{"formula": "Au overlayer formed on −2%-strained Pd(100) at T = 290 K and F = 0.003 ML s⁻¹", "xc": "VASP (PBE)", "adatom diffusion barrier on a flat terrace [eV]": 0.552, "activation energy for step descent [eV]": 0.488, "log10 of the island density in cm⁻²": 12.43, "share of the seed surface remaining bare after 1 ML of growth [%]": 2.67, "fraction of atoms incorporated into the seed layer by exchange [%]": 0.0}
{"formula": "BeZnSeTe", "sg": "P3m1", "case": "+1.5% biaxial strain in the (0001) plane", "xc": "HSE06@PBE", "calculated bandgap [eV]": 2.10}
{"formula": "half-Heusler ScNiBi", "sg": "F-43m", "xc": "r2SCAN+rVV10", "mean atomic volume [Å3/atom]": 19.7}
{"formula": "HfS3", "sg": "P2_1/m", "case": "two-dimensional structure, 3 layers", "xc": "PBE+D3(BJ)", "surface EA [eV]": 4.84}
{"formula": "AgVO3", "sg": "R3c", "xc": "HSE06 hybrid DFT", "calculated bandgap [eV]": 2.90}
{"formula": "NaZn4Al", "sg": "P-6m2", "xc": "DFT (PBEsol)", "line resistivity at 8 nm linewidth and 300 K (square cross-section) [μΩ·cm]": 19.1}
{"formula": "FrBaBiO4", "sg": "I4mm", "xc": "r2SCAN meta-GGA", "magnetic moment per atom [μB per atom]": 0.00}
{"formula": "Li2Sr2Nb3O10", "sg": "I4/mmm", "xc": "r2SCAN meta-GGA", "magnetic moment per atom [μB per atom]": 0.00}
{"formula": "Na2SrSnS4", "sg": "Fmm2", "xc": "r2SCAN meta-GGA", "formation energy [eV atom⁻¹]": -1.35}
{"formula": "w-BN", "sg": "P6_3mc", "xc": "r2SCAN+D4", "mass density [g cm⁻³]": 3.51, "E_hull (compound itself excluded from the hull) [meV atom⁻¹]": 49, "measured": "density = 3.48 g/cm³ (wurtzite, 300 K)"}
{"formula": "MgB2O4", "sg": "C2/c", "xc": "a learned potential, which relaxed it where DFT didn't", "volume after relaxation with a machine-learning potential only [Å3/atom]": 9.62, "formation energy of the structure optimised solely with a machine-learnt potential [eV atom⁻¹]": -2.824, "energy above the convex hull after relaxation with a machine-learned potential alone [meV atom⁻¹]": 75}
{"formula": "AlVO4", "sg": "Pc", "xc": "the Bethe-Salpeter equation (on r2SCAN's bands)", "S1 exciton binding energy (BSE) [eV]": 0.338, "singlet–triplet energy gap ΔEST [meV]": 14.3}
{"formula": "KSiON", "sg": "Pca2_1", "xc": "HSE06 hybrid DFT", "calculated smallest direct band-gap energy Eg,dir [eV]": 5.64}
{"formula": "ordered GeS0.25Te0.75", "sg": "Pm", "case": "-1% uniaxial strain along [001]", "xc": "rev-vdW-DF2", "strain energy per atom [meV atom⁻¹]": 0.765, "longitudinal stress in uniaxial tension (+) or compression (−) [GPa]": -0.867}
{"formula": "KScV3O5", "sg": "Pm", "xc": "r2SCAN+U", "mass density [g cm⁻³]": 4.59}
{"formula": "LaInGeO", "sg": "P4/nmm", "xc": "r2SCAN meta-GGA", "magnetic moment per atom [μB per atom]": 0.00}
{"formula": "Li2CN2", "sg": "I4/mmm", "case": "-3% biaxial strain in the (001) plane", "xc": "r2SCAN meta-GGA", "CBM effective mass [m_0]": 0.68}
{"formula": "TlYbS2", "sg": "R-3m", "xc": "r2SCAN meta-GGA", "mass density [g cm⁻³]": 7.24, "cohesive energy per atom [eV atom⁻¹]": 4.01}
{"formula": "Li2MoO3", "sg": "C2/m", "xc": "r2SCAN+U", "mass density [g cm⁻³]": 4.67, "E_hull (compound itself excluded from the hull) [meV atom⁻¹]": 7, "measured": "Li2MoO3 (α, cubic, Fm-3m): density = 4.89 g/cm³ (X-ray density, X-ray diffraction)"}
{"formula": "Al2O2(C4O4)", "sg": "C2/m", "xc": "r2SCAN+rVV10", "magnetic moment per atom [μB per atom]": 0.00}
{"formula": "FrCsSe2", "sg": "I-4m2", "xc": "r2SCAN meta-GGA", "mass density [g cm⁻³]": 3.65, "E_hull (compound itself excluded from the hull) [meV atom⁻¹]": 141}
{"formula": "alpha-MnTe", "case": "+2.4% biaxial strain in the (0001) plane", "xc": "HSE06 hybrid DFT", "maximum site-projected spin moment [μ_B]": 4.413, "measured": "unstrained MnTe (NiAs type, P63/mmc): ordered moment = 5 μB (for Mn)"}
{"formula": "hexagonal CdTe", "xc": "WC", "calculated bandgap [eV]": 0.65, "measured": "CdTe (P63mc): band gap = 1.47 eV (film, UV-Vis absorption)"}
{"formula": "CoNiAl2", "sg": "P4/mmm", "xc": "DFT (PBEsol)", "density of electronic states g(E) within roughly 0.2 eV on either side of the Fermi level [states/eV per atom]": 0.556, "avg. Fermi velocity vF [10⁵ m/s]": 3.823}